Task: estimate the DFT (r2SCAN) result for the (110) surface of TmAl2 in Fd-3m (ending in half a plane of Al over TmAl).
Answer: work function φ 4.0 eV

Q: What does DFT (r2SCAN) give for SnK₂As₂O₆ in P3̄m1?
A: The m_e* in the ab plane is 0.40 mₑ and the electron effective mass m_e* along the c direction is 9.8 mₑ.

Task: estimate the hybrid DFT (HSE06) result for Sn₆Cu₃AuCo₂ in P312.
Answer: calculated VBM–CBM gap 0.0 eV

Q: What does DFT (r2SCAN) give for AuHgKS₂ in P2/c?
A: The electronic band gap at the r2SCAN level without SOC is 1.83 eV.

Q: What does MS-B86bl give for chalcopyrite ZnSnN2 in I-42d (at 2.5 GPa) (remark: doubtful: the gap is so narrow that the bands may be crossed or inverted)?
A: The calculated VBM–CBM gap is 0.0 eV.

Task: estimate the DFT (r2SCAN) result for Ca2YGa8 in Immm.
Answer: Ca 3d contribution to N(E_F) in states per eV per Ca atom 0.26, Y 4d contribution to N(E_F) in states per eV per Y atom 0.76, Ga 4s contribution to N(E_F) in states per eV per Ga atom 0.036 and Ga 4p contribution to N(E_F) in states per eV per Ga atom 0.20

Q: What does r²SCAN with spin–orbit coupling give for holes in PrPt3B in P4mm (remark: The undoped crystal's own electrons and holes change the coefficient by 10 μV/K or more up to 10²¹ per cm³ at 300 K, up to 10²¹ at 600 K and up to 10²¹ at 900 K, and the second set's often at heavier doping and lower temperature too. Those values, of which some even have their sign reversed, hang on the overlap, and on giving electrons and holes the same relaxation time. r2SCAN can close a real gap. In the DFT code and without spin-orbit coupling, HSE06 gives these bands no gap)?
A: The 300 K Seebeck coefficient when doped to 1e+18 carriers per cubic centimeter is -2 uV/K, the 300 K Seebeck coefficient when doped to 1e+19 carriers per cubic centimeter is -2 uV/K, the 300 K Seebeck coefficient when doped to 1e+20 carriers per cubic centimeter is -2 uV/K and the 300 K Seebeck coefficient when doped to 1e+21 carriers per cubic centimeter is 0 uV/K.

Q: What does DFT (r2SCAN) give for Cr₂Ba₂CsH₁₁ in I4/mmm?
A: The closest Cr–H contact distance is 1.73 Å, the closest Ba–H contact distance is 2.72 Å and the closest Cs–H contact distance is 3.10 Å.

Q: What does DFT (r2SCAN) give for Mg6AuBi2 in P-62m?
A: The ε_2 at 0.5 eV excluding the intraband (Drude) term is 9.2, the ε_2 at 0.75 eV excluding the intraband (Drude) term is 7.8, the ε_2 at 1 eV excluding the intraband (Drude) term is 14, the ε_2 at 1.25 eV excluding the intraband (Drude) term is 28, the ε_2 at 1.5 eV excluding the intraband (Drude) term is 22 and the ε_2 at 2 eV excluding the intraband (Drude) term is 32.

Q: What does r²SCAN+rVV10 give for C16H12BrMnN2O3S in P-1?
A: The C 2p electron count per atom (filled states) is 2.6, the centroid of the occupied C 2p PDOS (E_VBM = 0) is -5.51 eV, the O 2p electron count per atom (filled states) is 4.4, the centroid of the occupied O 2p PDOS (E_VBM = 0) is -6.52 eV, the S 3p electron count per atom (filled states) is 3.9 and the centroid of the occupied S 3p PDOS (E_VBM = 0) is -2.94 eV.

Task: estimate the PBEsol+DMFT result for Ni2BrCl3 in P1 (P1 order with 50% unlike pairs).
Answer: maximum dynamically screened moment of a d shell in the paramagnetic state 1.832 Bohr magnetons and largest instantaneous d-electron local moment 1.876 Bohr magnetons

Q: What does r²SCAN+U give for Fe₂Na₄K₂O₅ in P4₂/mnm (remark: has imaginary modes; without LO-TO splitting)?
A: The highest-frequency Γ mode without LO–TO splitting is 730 cm^-1.

Task: estimate the hybrid DFT (HSE06) result for nitrogen at a substitutional site in diamond (carbon).
Answer: (+/0) thermodynamic transition level above the valence band edge 3.48 eV, (+/0) thermodynamic transition level below the conduction band edge 1.82 eV, (0/-) thermodynamic transition level above the valence band edge 4.59 eV and (0/-) thermodynamic transition level below the conduction band edge 0.72 eV
In the lab, C (diamond, Fd-3m) shows a defect level below the conduction band of 1.7 eV (for N, deep donor) and a defect level below the conduction band of 1.7 eV (for N, donor, deep level).

Q: What does DFT (r2SCAN) give for Au₃InSr₄N₄ in I4mm?
A: The formation energy is -0.4 eV atom⁻¹.

Q: What does DFT (r2SCAN) give for SnRuY₄ in C2/c?
A: The EFG V_zz (Ru) is -12.1 ×10²¹ V/m², the EFG asymmetry parameter η at the Ru site is 0.25, the Ru quadrupolar coupling constant C_Q (absolute value) is 135 MHz, the highest ν_NQR(Ru) is 40.0 MHz, the EFG V_zz (Sn) is 14.2 ×10²¹ V/m² and the EFG asymmetry parameter η at the Sn site is 0.07.

Task: estimate the SCAN+rVV10 result for wurtzite indium arsenide (+0.8% biaxial strain in the (10-10) plane).
Answer: volume 28 Å³/atom
When unstrained InAs (F-43m) is measured, the volume is 27.79 Å³/atom (diffraction).